Laboratory data

EuC6 (P63/mmc, Z = 2, powder) was studied experimentally, and its volume of the conventional unit cell equals 157.1 Å³.
As measured, Ir (fcc, Fm-3m, 4 atoms per cell, X-ray diffraction) is found to have a volume of the conventional unit cell of 54.87 Å³.